With r2SCAN, we obtain for AlSnO(BO3) [Pnma] (temperature: 300) a lattice thermal conductivity in its best direction at 300 K by the Boltzmann equation in r2SCAN of 9.84 W/(m K), a mean lattice thermal conductivity with one isotope of each element at 300 K by the Boltzmann equation in r2SCAN of 7.71 W/(m K), a share of the heat-carrying phonons' scattering that is by four-phonon collisions at 300 K by the Boltzmann equation in r2SCAN of 4 % and a free path beyond which half of the heat is carried at 300 K by the Boltzmann equation in r2SCAN of 61.2 nm.
With optB86b-vdW, we obtain for rhombohedral HfSe<sub>2</sub> [R-3m] a magnetic moment of 0.00 μB/atom.
With PBEsol+D3(BJ), we obtain for tetra-auricupride (AuCu) (+1.5% isotropic strain within the (001) plane) a density of states within about 0.2 eV of the Fermi level of 0.303 states/eV per atom, a mean Fermi velocity of 11.27 10⁵ m/s and a mean in-plane stress, positive in tension of 0.997 GPa.
With r2SCAN with independent particles and HSE06's gap, at 589 nm, we obtain for Na3InSiS4 [P21] a birefringence at 589 nm, if that lies below the direct gap of 0.092 and a refractive index at 589 nm, if that lies below the direct gap of 2.25.
With LDA, we obtain for L12 ScPt<sub>3</sub> a volume of 15.2 Å³/atom. As measured, it has a volume of 15.50 Å³/atom (diffraction).
Calculations on PdICl [Pc] with HSE06 yield a computed least direct gap of 1.59 eV.
Calculations on Cs3N2Br9 [Cm] with r2SCAN yield a magnetic moment of 0.00 μB/atom.
With rVV10, we obtain for rhombohedral Ba<sub>2</sub>N [R-3m] (+2% isotropic strain within the (0001) plane) a computed band gap of 0.00 eV. When unstrained Ba2N (R-3m) is measured, the band gap is 0 eV (metallic, no gap).
Calculations on ZB GaAs (-1.2% uniaxial strain parallel to [110]) with PBEsol yield an energy relative to the unstrained cell of 1.161 meV/atom and a uniaxial stress, positive in tension of -1.355 GPa.
Calculations on Au [Fm-3m] (at 3 GPa) with PET-OMAD-S (machine-learned potential) yield a volume of 16.6 Å³/atom. Experiment gives Au (Fm-3m) at ambient pressure a volume of 16.88 Å³/atom (293 K, diffraction).
With vdW-DF-C09, we obtain for Ti2HfCN2 [I4/mmm] (remark: doubtful: it includes the strain energy of another functional's geometry) a formation energy of -1.79 eV/atom.
With r2SCAN, we obtain for monoclinic La<sub>2</sub>MgSnO<sub>6</sub> [P2<sub>1</sub>/c] a density of 6.61 g/cm³, an energy above competing phases of -13 meV/atom and a cohesive energy of 6.06 eV/atom.
Calculations on tetragonal NbW<sub>3</sub> [P4/mmm] with vdW-DF2 yield a volume of 17.4 Å³/atom.
With r2SCAN+rVV10, we obtain for rhombohedral Bi<sub>2</sub>InSe<sub>4</sub>I [R3m] a density-of-states mass of the electrons of 0.64 mₑ, an electron mass in the lightest direction of 0.40 mₑ, an electron mass in the heaviest direction of 4.94 mₑ, an electrons' distance to the next band at their edge of 0.59 eV, a density-of-states mass of the holes of 6.86 mₑ and a hole mass in the lightest direction of 1.36 mₑ.
With r2SCAN, we obtain for tetragonal SrCoPH [P4/nmm] a volume of 15.9 Å³/atom.
Calculations on rhombohedral Li<sub>2</sub>MnTeSe [R3m] with r2SCAN yield a magnetic moment of 0.00 μB/atom.
With VASP (PBEsol with hybrid band edges), we obtain for GaAs–AlAs alloy (40% AlAs) doped with Mg to 10^19 cm⁻³ and grown at 650 °C at anion share 0.3 a log10 of the holes per cm³ of 17.81, a log10 of the compensating charge per cm³ of 18.53 and a supersaturation of 0.246 eV.
Calculations on trigonal InBN<sub>2</sub> [P3m1] with PBEsol yield a lowest optical phonon at the zone centre (negative if imaginary) of 175.6 cm⁻¹.
With r2SCAN+rVV10, we obtain for monoclinic KInSnS<sub>4</sub> [P2<sub>1</sub>/m] a magnetic moment of 0.00 μB/atom.
Calculations on tetragonal Li<sub>2</sub>Ta<sub>3</sub>Ir<sub>2</sub>Al [I-42d] with PBE yield a magnetic moment of 0.00 μB/atom.
Calculations on orthorhombic Cs<sub>2</sub>V<sub>2</sub>HF<sub>5</sub> [Amm2] with r2SCAN+U yield a density of 4.65 g/cm³ and an energy above competing phases of 9 meV/atom.
With r2SCAN, we obtain for monoclinic Li<sub>4</sub>Zn<sub>3</sub>O<sub>5</sub> [C2] a formation energy of -1.79 eV/atom.
Calculations on cubic YIr [Fm-3m] with r2SCAN yield a formation energy of -0.44 eV/atom. In experiments on YIr (phase not stated), the formation enthalpy is -132 kJ/mol (298 K, high temperature calorimetry).
Calculations on tetragonal GaBP<sub>2</sub> [P-4m2] with HSE06@PBE yield a computed band gap of 1.07 eV.